{"formula": "Pt5Cu7", "sg": "C222, orthorhombic", "xc": "r²SCAN", "colour CIELAB (L*)": 85, "colour CIELAB (a*)": 0.00, "colour CIELAB (b*)": 5, "colour CIELAB (C*)": 5}
{"formula": "Cs2Tl2CaCl6", "sg": "C2/m, monoclinic", "xc": "r2SCAN+rVV10", "electron mass (along [101]) [m_e]": 0.73, "electron mass (along b) [m_e]": 0.86, "electron mass (at 11° from [10−1]) [m_e]": 2.0}
{"formula": "AlB2PAs2", "sg": "Imm2, orthorhombic", "xc": "AK13", "electron effective mass [electron masses]": 0.42}
{"formula": "In3AlGa2P3Sb3", "sg": "P31c", "xc": "N12", "formation energy [eV per atom]": -0.14}
{"formula": "Bi3AsTe6", "sg": "R3m, rhombohedral", "case": "negative charge carriers (e⁻)", "xc": "HSE06 + SOC", "Seebeck coefficient at 600 K (doping 1e+19 per cm³) [μV/K]": -78, "Seebeck coefficient at 600 K (doping 1e+20 per cm³) [μV/K]": -90}
{"formula": "YMgPt4Ga2", "sg": "R-3m, rhombohedral", "xc": "r²SCAN", "field gradient Vzz (Ga) [×10²¹ V/m²]": 7.13, "field gradient's asymmetry (Ga)": 0.00, "quadrupole coupling size (Ga) [MHz]": 29.5, "highest NQR line (Ga) [MHz]": 14.7}
{"formula": "Ti2Nb2CN", "sg": "P3m1, trigonal", "xc": "MACE-MPA-0 (machine-learned potential)", "volume [Å³ per atom]": 13.4}
{"formula": "Cd4Zn7CoMo12O48", "sg": "P1, triclinic", "xc": "r2SCAN+U", "shear modulus [GPa]": 35, "Young's modulus [GPa]": 98}
{"formula": "InPd6Te", "sg": "P4/mmm, tetragonal", "case": "+2% axial strain in the [110] direction", "xc": "GGA-PBEsol", "density of states within about 0.2 eV of the Fermi level [states/eV per atom]": 0.523, "energy relative to the unstrained cell [meV/atom]": 2.436, "uniaxial stress, positive in tension [GPa]": 2.415}
{"formula": "MnOsSb2O6", "sg": "P2_1/c, monoclinic", "case": "osmium-189 Mössbauer spectra", "xc": "r²SCAN", "isomer shift against a source of ¹⁸⁹Ir (Os) [mm/s]": 1.11}
{"formula": "CdAl2O4", "sg": "P-42m, tetragonal", "xc": "DD-r2SCANH", "computed band gap [eV]": 5.62}
{"formula": "BaAgIn3", "sg": "Cmcm, orthorhombic", "xc": "r²SCAN", "remark": "metallic, and in good metals electrons carry most of the heat", "bulk over shear modulus": 2.17, "longitudinal sound speed [km/s]": 3.29, "transverse sound speed [km/s]": 1.76, "mean sound speed [km/s]": 1.96, "Debye temperature [K]": 192, "minimum lattice thermal conductivity [W/(m K)]": 0.41}
{"formula": "HgN2", "sg": "C2/m, monoclinic", "xc": "HISS", "computed band gap [eV]": 1.47}
{"formula": "CdZnTe2", "sg": "I-42d, tetragonal", "xc": "r²SCAN", "lattice thermal conductivity along a at 300 K by the Boltzmann equation in r2SCAN [W/(m K)]": 5.66, "lattice thermal conductivity along b at 300 K by the Boltzmann equation in r2SCAN [W/(m K)]": 5.66, "lattice thermal conductivity along c at 300 K by the Boltzmann equation in r2SCAN [W/(m K)]": 5.20, "free path beyond which half of the heat is carried at 300 K by the Boltzmann equation in r2SCAN [nm]": 150.5, "mean lattice thermal conductivity with one isotope of each element at 300 K by the Boltzmann equation in r2SCAN [W/(m K)]": 5.59, "share of the heat-carrying phonons' scattering that is by four-phonon collisions at 300 K by the Boltzmann equation in r2SCAN [%]": 18.0, "experiment": "Cd0.5Zn0.5Te (alloy, F-43m): thermal conductivity 2.473 W/(m K) (295 K, photopyroelectric diffusivity and effusivity)"}
{"formula": "Mg3PdO2(BO3)2", "sg": "C2/m, monoclinic", "xc": "r²SCAN", "electrons per atom (filled shells, Pd 4d)": 7.9, "band centre from the valence band top (filled shells, Pd 4d) [eV]": -3.66, "electrons per atom (filled shells, B 2p)": 1.0, "band centre from the valence band top (filled shells, B 2p) [eV]": -4.66, "electrons per atom (filled shells, O 2p)": 5.1, "band centre from the valence band top (filled shells, O 2p) [eV]": -3.14}
{"formula": "Sr2AlNbO6", "sg": "I4/m, tetragonal", "case": "-1.2% axial strain in the [110] direction", "xc": "r²SCAN", "remark": "doubtful", "lowest optical phonon at the zone centre (negative if imaginary) [cm⁻¹]": 20.70, "mean electronic relative permittivity": 4.237, "long-wavelength refractive index (mean over directions)": 2.058}
{"formula": "cubic perovskite KMnF3", "sg": "Pm-3m", "xc": "MS2", "elastic constant C33 [GPa]": 123, "elastic constant C44 [GPa]": 24.1, "elastic constant C66 [GPa]": 24.1, "experiment": "C44 25.6 GPa (cubic, single crystal, Brillouin scattering)"}
{"formula": "cubic MgSe(100)/fluorite-type HgF2(100) interface", "xc": "r2SCAN+rVV10", "work of separation [J/m²]": 2.24, "shortest distance across [Å]": 1.84, "interface dipole [eV]": -2.87}
{"formula": "Ba6Te3SeS2", "sg": "C2/m, monoclinic", "case": "for T = 300 K", "xc": "r2SCAN+rVV10", "median free path (heat carriers) [nm]": 36, "median speed (heat carriers) [km/s]": 1.7, "median lifetime (heat carriers) [ps]": 17}
{"formula": "NiAs-type MnAs", "xc": "r²SCAN", "states at the Fermi level per eV per atom of its element (Mn 3d)": 0.42, "states at the Fermi level per eV per atom of its element (As 4s)": 0.022, "states at the Fermi level per eV per atom of its element (As 4p)": 0.29}
{"formula": "CaO2", "sg": "C2/c, monoclinic", "xc": "r²SCAN", "mean on site force constant (Ca) [N/m]": 146, "mean on site force constant (O) [N/m]": 196}
{"formula": "V2Ta3Nb2C7", "sg": "R3m", "case": "+2.4% uniaxial strain along [0001], other dimensions held", "xc": "r²SCAN", "computed band gap [eV]": 0.00}
{"formula": "Au3ScO6", "sg": "P-1, triclinic", "case": "O self-interstitial, at the chemical potentials of the host's decomposition phases", "xc": "r2SCAN with HSE06 band edges", "remark": "further charges may be stable", "formation energy with Fermi level in mid gap [eV]": 2.01}
{"formula": "LuInO3", "sg": "P6_3cm, hexagonal", "xc": "r²SCAN", "field gradient Vzz (In) [×10²¹ V/m²]": -12.3, "field gradient's asymmetry (In)": 0.04, "quadrupole coupling size (In) [MHz]": 229, "highest NQR line (In) [MHz]": 38.2}